Calculated properties

According to PET-MAD-S 1.6 (machine-learned potential), HfZn5 (space group #65) has a volume of 15.4 Å3/atom.

Experimentally, NaLa2IrO6 (P21/c) has a volume of 13.35 Å³/atom (diffraction). According to r²SCAN, NaLa2IrO6 (space group #14) has a volume of 13.4 Å3/atom.

At the r²SCAN level, Pt5InTe (space group #123) shows a volume of 17.7 Å3/atom.

At the r²SCAN+U level, V5O4(BO3)2 (space group #18) shows a volume of 10.2 Å3/atom.

According to r²SCAN, V2Mn3Ga (space group #164) has a volume of 13.6 Å3/atom.

According to r²SCAN, SrRuO4 (space group #88) has a volume of 14.6 Å3/atom.

At the r²SCAN level, Ag3ScO3 (space group P-1) shows a volume of 14.6 Å3/atom.

When unstrained Ti (P63/mmc) is measured, the volume is 17.64 Å³/atom (diffraction). At the PET-OMat-S (machine-learned potential) level, Ti (space group P6/mmm) (+1% uniaxial strain along [0001]) shows a volume of 17.3 Å3/atom.

According to r²SCAN, Re2IrNi3Ga2 (space group #115) has a volume of 12.8 Å3/atom.

At the PBEsol level, Pd2GeSb (space group #26) shows a volume of 18.0 Å3/atom.

At the PBEsol level, La2AsN (space group #123) (uniaxial strain ε = +2.4% along [110]) shows a volume of 24.2 Å3/atom.

According to r²SCAN, Ga4Al3 (space group #176) has a volume of 18.6 Å3/atom.